DFT results

Crystal	Symmetry	System	experimental value	Theory	Remark	Result
non-crystalline La0.51Hf0.39Zr0.1O1.496N0.166	-	-	-	r2SCAN with HSE06's shift	a learned potential made the glass	calculated Tauc gap 4.188 eV; refractive index at 633 nm 2.126
Ge2SbO6	C2/c	-	-	r2SCAN	-	elastic constant (C46) -8.9 GPa
Ta4Co5Sb5	I-4	-	-	r2SCAN	-	electrons per atom (filled shells, Sb 5p) 3.6; band centre from the valence band top (filled shells, Sb 5p) -3.47 eV
Y4Pt3Cu	Pm	-	-	r2SCAN	-	bulk modulus 99 GPa
MgFeSiO4 olivine	-	T = 600 K	-	r2SCAN+U	-	median free path (heat carriers) 8.3 nm; median speed (heat carriers) 3.8 km/s; median lifetime (heat carriers) 2.1 ps
Cs2NaV3F12	R-3	-	-	r2SCAN+U	-	net moment 0.33 μB per atom
CaMgP2O7 (calcium magnesium diphosphate)	P-1	antisite Ca on the Mg sublattice (Ca_Mg), at the allowed chemical potentials that minimize its formation energy	-	r2SCAN with HSE06 band edges	further charges may be stable	formation energy with Fermi level at valence band top (charge 0) 0.35 eV
ilmenite-type lithium metaniobate	-	mobile electrons	-	r2SCAN + SOC	-	Seebeck coefficient at 600 K (doping 1e+18 per cm³) -843 μV/K; Seebeck coefficient at 600 K (doping 1e+19 per cm³) -645 μV/K; Seebeck coefficient at 600 K (doping 1e+20 per cm³) -446 μV/K; Seebeck coefficient at 600 K (doping 1e+21 per cm³) -248 μV/K
tetragonal BiOCl	P4/nmm	F on O's site, in the growth that favours it most	-	r2SCAN+rVV10 with HSE06 band edges	-	formation energy with Fermi level at valence band top (charge +1) -2.53 eV; formation energy with Fermi level at valence band top (charge 0) 1.04 eV; formation energy with Fermi level at valence band top (charge -1) 5.16 eV
La5AgSi2	I4/mcm	-	-	r2SCAN	-	field gradient Vzz (Si) 2.32 ×10²¹ V/m²; field gradient's asymmetry (Si) 0.46
Zr4PtCu3	Pmm2	-	-	r2SCAN	-	plasma frequency 2.34 eV; rms Fermi velocity 2.29 ×10⁵ m/s; resistivity times mean free path 23.5 ×10⁻¹⁶ Ω m²; lowest plasma frequency 1.51 eV; highest plasma frequency 3.26 eV; resistivity times mean free path along best axis 13.0 ×10⁻¹⁶ Ω m²
Cd5Se4Te	I4/m	-	-	SevenNet-l3i5 (machine-learned potential)	-	energy of formation -0.44 eV per atom
VOF (vanadium(III) oxyfluoride)	Pnma	-	-	r2SCAN+U	-	mean Bader basin volume (V) 8.1 Å³; mean Bader basin volume (O) 10.6 Å³; mean Bader basin volume (F) 11.0 Å³
SrLaAuSe2S	Cmcm	Se vacancy (V_Se)	-	r2SCAN+rVV10 with HSE06 band edges	further charges may be stable	emission width at 300 K (electron capture at charge +2) 0.50 eV
Na2VO(P2O7)	P21/c	-	volume = 12.26 Å³/atom (diffraction)	r2SCAN+U	-	volume 12.2 Å³ per atom
Hf6GeAs3P2	C2/m	-	-	r2SCAN	-	energy of formation -1.13 eV per atom
KAg2ZnF5	Immm	-	-	r2SCAN	-	mean Bader basin volume (K) 18.9 Å³; mean Bader basin volume (Ag) 20.0 Å³; mean Bader basin volume (Zn) 8.0 Å³; mean Bader basin volume (F) 13.1 Å³
wurtzite aluminium nitride	P63mc	-	linear thermal expansion coefficient = 4.8 10⁻⁶/K (ceramic)	r2SCAN	-	mean linear thermal expansion (100 K) 0.2 ppm/K; mean linear thermal expansion (200 K) 1.6 ppm/K; mean linear thermal expansion (300 K) 3.1 ppm/K; mean linear thermal expansion (400 K) 4.1 ppm/K; mean linear thermal expansion (500 K) 4.7 ppm/K; mean linear thermal expansion (700 K) 5.3 ppm/K
Y12MgCu6	Im-3	-	-	r2SCAN	-	elastic constant (C11) 95.0 GPa; elastic constant (C12) 34.5 GPa; elastic constant (C44) 28.0 GPa
Mg3WN4	Pmn21	W vacancy (V_W)	-	HSE06	further charges may be stable	transition level above valence band (-1/-2) 3.80 eV; transition level below conduction band (-1/-2) 1.03 eV; transition level above valence band (-2/-5) 4.57 eV; transition level below conduction band (-2/-5) 0.26 eV
ThS2Br2	P-1	-	-	HSE06	-	calculated least direct gap 3.18 eV; calculated band gap with spin-orbit coupling 3.16 eV; calculated least direct gap with spin-orbit coupling 3.19 eV
Fe3ZnAl4	P4/mmm	-	-	r2SCAN	-	magnetisation 0.32 T; spin polarisation at Fermi level -43 %
ZnBeWMoN4	P3m1	-	-	HSE06	-	calculated least direct gap 1.32 eV
Ag2VO2(PO4) (SVPO)	C2/m	-	-	r2SCAN	-	mean Bader basin volume (Ag) 18.0 Å³; mean Bader basin volume (V) 6.6 Å³; mean Bader basin volume (P) 2.7 Å³; mean Bader basin volume (O) 12.8 Å³
Y2Co3IrP4	P-4m2	-	-	r2SCAN	-	plasma frequency 3.62 eV; rms Fermi velocity 5.00 ×10⁵ m/s; resistivity times mean free path 19.2 ×10⁻¹⁶ Ω m²; lowest plasma frequency 2.87 eV; highest plasma frequency 3.94 eV; resistivity times mean free path along best axis 16.1 ×10⁻¹⁶ Ω m²
RhTi5S10	P-1	-	-	r2SCAN	-	shear modulus 48.8 GPa; Young's modulus 119 GPa; Poisson ratio 0.22; density 3.82 g/cm³; hydrostatic bulk modulus 69.1 GPa; universal anisotropy index 0.31
Rb2SnHg2Te4	C2/m	-	-	PBEsol	-	elastic Debye temperature 134.5 K
SrAl2Y	Fm-3m	-	-	PBEsol	-	lowest optical phonon at the zone centre (negative if imaginary) 141.5 cm⁻¹; electrons' mean free path at 300 K 4.605 nm
alpha-NaHg	-	-	-	r2SCAN	-	unscreened plasma energy of free electrons 4.92 eV; least unscreened plasma energy over polarisations 3.29 eV; lowest plasmon 2.50 eV; width of clear window above plasmon 0.00 eV; plasmonic quality −ε1/ε2 at 633 nm 2.6; sunlight absorbed by an opaque piece 27 %
NaY(BH4)4 (sodium yttrium borohydride)	C2221	(110)-oriented surface, outermost layer Na, subsurface 3 H	-	r2SCAN	-	tensile surface stress averaged over directions -0.1 N/m
Sc3Mg3IrGe2	P-62m	-	-	r2SCAN	-	colour CIELAB (L*) 72; colour CIELAB (a*) 1; colour CIELAB (b*) -9; colour CIELAB (C*) 9
Si2N2O (disilicon dinitride oxide)	Cmc21	N–H defect pair (N_O–H_i)	-	HSE06	-	binding energy (positive if they attract) (Fermi level at the valence band's top) 0.50 eV; binding energy (positive if they attract) (Fermi level at mid-gap) 2.89 eV; binding energy (positive if they attract) (Fermi level at the conduction band's bottom) -0.52 eV; binding energy (positive if they attract) (between neutral defects) 5.18 eV